Computed values

At the DFT-r2SCAN level, U3Np2P2 (C2/m) shows a cell volume per atom of 19.7 Å3/atom.
At the r2SCAN+rVV10 level, KPb2InCl6 (R3) shows an energy above the convex hull of 65 meV/atom, a cohesive energy of 3.25 eV per atom, a volumetric mass density of 4.23 g/cm³ and a formation energy per atom including spin-orbit coupling of -1.426 eV per atom.
At the r2SCAN + spin-orbit coupling level, holes in BaSrGa4O8 (Imm2) (remark: The holes are so heavy that they may hop rather than move in bands, which the calculation assumes) shows a maximum power factor divided by relaxation time at 300 K of 11 ×10¹⁰ W/(m K² s), a maximum power factor divided by relaxation time at 600 K of 12 ×10¹⁰ W/(m K² s) and a maximum power factor divided by relaxation time at 900 K of 12 ×10¹⁰ W/(m K² s).
At the DFT-r2SCAN level, manganese cobalt gallium germanide (Mn2Co4GaGe) (R-3m) shows an optical absorption per unit volume of a small spherical particle in water between 400 and 700 nm of 7.8 μm²/μm³ and an optical absorption per unit volume of a small spherical particle in water between 700 and 1350 nm of 7.1 μm²/μm³.
According to DFT-HSE06, tin oxide (Sn2O3) (R-3) has a computed energy gap of 3.21 eV.
At the rVV10 level, thallium copper tin sulfide (Tl2Cu2SnS4) (Ibam) shows an a of 5.402 Å, a b-axis length of 11.515 Å and a unit cell dimension c of 13.638 Å. As measured, it has a = 5.379, b = 11.268, c = 13.413 Å (175 K, diffraction, on the paper's own axes).
According to r2SCAN + spin-orbit coupling, cesium tin arsenide (Cs2SnAs2) (Ibam) (remark: The undoped crystal's own electrons and holes change the coefficient by 10 μV/K or more up to 10¹⁸ per cm³ at 900 K, and the second set's often at heavier doping and lower temperature too. Those values hang on the gap, and on giving electrons and holes the same relaxation time. r2SCAN usually makes a gap too narrow. HSE06 gives these bands a gap of 1.68 eV) has an intrinsic thermopower at 900 K with a scattering rate proportional to the density of states of 204 μV/K.
According to DFT-r2SCAN, Nb2WMo4 intermetallic (R3m) has a cell volume per atom of 16.2 Å3/atom.
According to DFT-r2SCAN, copper zinc antimonide (CuZnSb2) (P-3m1) has a reflectivity (450 nm) of 65 %, a reflectivity (550 nm) of 65 %, a reflectivity (633 nm) of 72 % and a reflectivity (650 nm) of 74 %.
At the r2SCAN+rVV10 with HSE06 band edges level, Fd-3m silicon(110) with a P-3m1 lanthanum oxysulfide (01-11) overlayer, coincidence cell 2 shows a ΔEv (film relative to the substrate) of -2.24 eV and a ΔEc (film relative to the substrate) of 0.725 eV.
At the r2SCAN+rVV10 level, NiBSe3 (C2/m) shows an exfoliation energy (E_exf) of 20.9 meV/Å^2, an exfoliation energy per atom of 61 meV/atom, an exfoliation energy relative to a lower-energy bulk stacking of 21.9 meV/Å^2 and an ionisation energy I of the free-standing layer of 5.42 eV.
According to DFT-r2SCAN, ScMn3Pt4 intermetallic (Pmma) has a computed electronic band gap Eg with SOC included of 0.00 eV.
At the r2SCAN+rVV10 level, Na2USb2S6 (C2/m) shows an energy separation to the next valence band of the same spin of 0.10 eV.
At the DFT-r2SCAN level, BiB2O4F (P3_2) (absolute temperature 600 K) shows a median phonon mean free path for heat conduction of 10 nm, a median phonon group velocity (heat-carrying modes) of 2.5 km/s and a median τ of heat-carrying phonons of 4.0 ps.
According to r2SCAN+rVV10 with HSE06 band edges, monolayer PdSe2 on Bi(01-12) (remark: this method failed a lab check: a barrier's change between two contacts, against spectra) has an Ec − EF at the interface of 0.662 eV and an EF − Ev at the interface of 1.58 eV.
According to DFT-r2SCAN, indium carbide (In2C) (P6_3/mmc) has a volumetric mass density of 7.072 g/cm³, a mean NN distance of 2.370 Å, an a of 3.534 Å, a unit cell dimension c of 10.49 Å and a mean bond length between the In site and its 3 nearest neighbours of 2.370 Å.
At the DFT-HSE06 level, Ca2AgF6 (P-1) shows a computed energy gap of 2.88 eV.
At the HISS level, MnCo2Al (Fm-3m) (remark: doubtful) shows a lowest q = 0 optical phonon frequency ν_opt (minus sign if imaginary) of 187.3 1/cm.
At the r2SCAN+rVV10 level, C6H6N4S2 (P2_1/c) shows a maximum phonon frequency of 3629 1/cm, a frequency of the highest longitudinal optical (LO) mode at the Γ point of 3629 1/cm, an average phonon frequency ⟨ω⟩ of 1017 1/cm, a Debye characteristic temperature from the first moment of the phonon spectrum of 1951 K, a widest phononic band gap of 1627 1/cm and a ZPE of 189.2 meV/atom.
According to DFT-HSE06, strontium hafnium platinum oxide (Sr2HfPtO6) (C2/m) (under 10 GPa pressure) has an a of 9.641 Å, a b-axis length of 5.543 Å, a unit cell dimension c of 5.628 Å, a volumetric mass density of 8.752 g/cm³, a mean NN distance of 2.076 Å and a minimum first-shell distance around Sr of 2.478 Å.
At the DFT-HSE06 level, Ca on Y's site next to Ge on Y's site in cubic Y2O3 (Ia-3) (remark: some electrons of Ca_Y–Ge_Y(-4) may be the host's own; some electrons of Ge_Y(-3) may be the host's own) shows a binding energy Eb (Ca_Y^{-1} + Ge_Y^{-3} → (Ca_Y–Ge_Y)^{-4}, energy released on pairing) of -0.64 eV.
At the r2SCAN+U shifted to the HSE06 gap level, zinc chromium oxide (ZnCr2O4) (Fd-3m) shows a long-wavelength refractive index of 2.07, an ε∞ of 4.26, an index of refraction n for 589 nm light of 2.11, an Abbe number (νd) of 33, a lowest photon energy with direct absorption coefficient α_dir ≥ 1 μm⁻¹ of 4.97 eV and a computed optical absorption onset relative to Eg of 0.38 eV.
According to DFT-r2SCAN, ErPdZn (P-62m) has a hyperbolic bandwidth of 0.00 eV and a ⟨ε2^inter⟩ (800–2500 nm) of 49.
At the DFT-r2SCAN level, Ta3V4Sn intermetallic (P4/mmm) shows a d ln μ/d ln V of the magnetic moment μ of 2.17 and a bulk modulus B of 170 GPa.